When Rh substituting for As (3-fold site) in α-As2Te3 [C2/m] (1 in 12) is calculated with HSE06+D3(BJ) (remark: doubtful), the computed widest gap near the Fermi level is 0.790 eV and the computed gap between filled and empty levels is 0.790 eV. In experiments on undoped As2Te3 (C2/m), the band gap is 1.0 eV (298 K).
When a neutral fluorine vacancy in RbClF [I4/mmm] (30-atom simulation cell) is calculated with r2SCAN, the computed widest gap near the Fermi level is 1.544 eV and the computed gap between filled and empty levels is 1.544 eV.
We ran HSE06 on substitutional molybdenum on the vanadium site in strontium silver vanadium oxide SrAgVO4 [P21/m] (1-in-4 replacement) (remark: doubtful: it relaxed to a cell whose proportions differ from the given one's by over 8%) and found that its computed widest gap near the Fermi level is 2.573 eV, its computed gap between filled and empty levels is 1.282 eV, its net spin moment of the cell is 1 μB and its largest spin moment on one atom is 0.487 μB.
When MgZn2S2Se [P3m1] is calculated with HSE06, the computed widest gap near the Fermi level is 2.906 eV and the computed gap between filled and empty levels is 2.906 eV.
We ran HISS on TiIn7As5Sb3 [Cm] (pair in the far arrangement) and found that its computed widest gap near the Fermi level is 0.726 eV, its computed gap between filled and empty levels is 0.726 eV, its net spin moment of the cell is 2 μB and its largest spin moment on one atom is 0.921 μB.
We ran HSE06 on BaCuP2O7 [P-1] (remark: doubtful) and found that its computed widest gap near the Fermi level is 3.988 eV.
When a neutral sulfur antisite on the tin site (next to 3 S and 3 Te) in TiSn3S4Te4 [Cm] (24-atom simulation cell) is calculated with HISS, the computed widest gap near the Fermi level is 0.274 eV and the computed gap between filled and empty levels is 0.274 eV.
We ran DD-r²SCANH on neutral interstitial copper in cesium rhodium selenide CsRhSe2 [R3m] (28-atom simulation cell) and found that its computed widest gap near the Fermi level is 1.002 eV, its net spin moment of the cell is 1 μB and its largest spin moment on one atom is 0.155 μB.
When substitutional gold on the zinc site in ilmenite-type zinc tin trioxide [R-3] (1-in-8 replacement) is calculated with PBEsol, the computed widest gap near the Fermi level is 0.786 eV and the computed gap between filled and empty levels is 0.000 eV. In experiments on undoped ZnSnO3 (R-3), the optical gap is 3.7 eV (at an unstated temperature, by optical absorption).
When Rh substituting for Al in delafossite CuAlO2 [R-3m] (1 in 7) is calculated with HSE06, the computed widest gap near the Fermi level is 3.455 eV and the computed gap between filled and empty levels is 3.455 eV.
We ran mTASK on gallium(II) iodide [C2/m] and found that its computed widest gap near the Fermi level is 2.213 eV and its computed gap between filled and empty levels is 2.213 eV.
We ran HSE06 on substitutional cadmium on the silver site in yttrium silver tin selenide Y3Ag3SnSe8 [R-3m] (1-in-6 replacement) and found that its computed widest gap near the Fermi level is 0.582 eV and its computed gap between filled and empty levels is 0.000 eV.
When substitutional selenium on the bromine site in Rb2TeBr4I2 [I4/m] (1-in-20 replacement) is calculated with HSE06, the computed widest gap near the Fermi level is 1.248 eV, the computed gap between filled and empty levels is 1.039 eV, the net spin moment of the cell is 1 μB and the largest spin moment on one atom is 0.591 μB.
When ordered Ga0.875Al0.125As [Cmm2] is calculated with HSE06, the computed widest gap near the Fermi level is 1.471 eV and the computed gap between filled and empty levels is 1.471 eV.
We ran HSE06 on C substituting for N in Zr2N2S [P-3m1] (1 in 12) (remark: doubtful: the k-mesh, or the interpolation on it, may be too coarse) and found that its computed widest gap near the Fermi level is 0.963 eV. Experiment gives Zr2N2S (P63/mmc) an optical gap of 2.9 eV (film, nanostructure, 99 nm, ellipsometry).
When rubidium hexafluorohafnate(IV) [P-3m1] is calculated with r²SCAN0, the computed widest gap near the Fermi level is 10.86 eV and the computed gap between filled and empty levels is 10.86 eV.
When a neutral native oxygen interstitial in LaBSiO5 [P31] (24-atom simulation cell) is calculated with PBEsol, the computed widest gap near the Fermi level is 3.360 eV and the computed gap between filled and empty levels is 3.360 eV.
We ran HSE06 on substitutional strontium on the potassium site (site 2 of 3) in rubidium potassium gold phosphide RbK3Au2P2 [Pm] (1-in-12 replacement) and found that its computed widest gap near the Fermi level is 1.386 eV and its computed gap between filled and empty levels is 0.000 eV.
We ran HSE06 on substitutional vanadium on the molybdenum site in mercury molybdenum oxide Hg2Mo2O7 [P2/c] (1-in-8 replacement) (remark: doubtful: the cells may differ in a second way, such as a distortion that only some of them made, so their differences needn't come from the stated change) and found that its computed widest gap near the Fermi level is 2.359 eV.
We ran HSE06+D3(BJ) on a neutral antimony antisite on the indium site in InSb3S6 [Cmc21] (40-atom simulation cell) and found that its computed widest gap near the Fermi level is 1.587 eV and its computed gap between filled and empty levels is 1.587 eV.
We ran HSE06 on Be2Si2PAs3 [C2] and found that its computed widest gap near the Fermi level is 1.625 eV and its computed gap between filled and empty levels is 1.625 eV.
When S substituting for O in a sheet of Sr2ZnO2I2 (1 in 8) is calculated with r2SCAN, the computed widest gap near the Fermi level is 1.881 eV and the computed gap between filled and empty levels is 1.881 eV.
We ran vdW-DF-C09 on ordered Hf0.75Ti0.25S2 [R-3m] and found that its computed widest gap near the Fermi level is 0.539 eV and its computed gap between filled and empty levels is 0.539 eV.
We ran PBEsol on W substituting for Ta in CaTaNO2 [I4/mcm] (1 in 8) (remark: doubtful) and found that its computed widest gap near the Fermi level is 0.835 eV. As measured, undoped CaTaNO2 (perovskite, Pnma) has an optical gap of 2.4 eV (powder, 298 K, diffuse reflectance onset).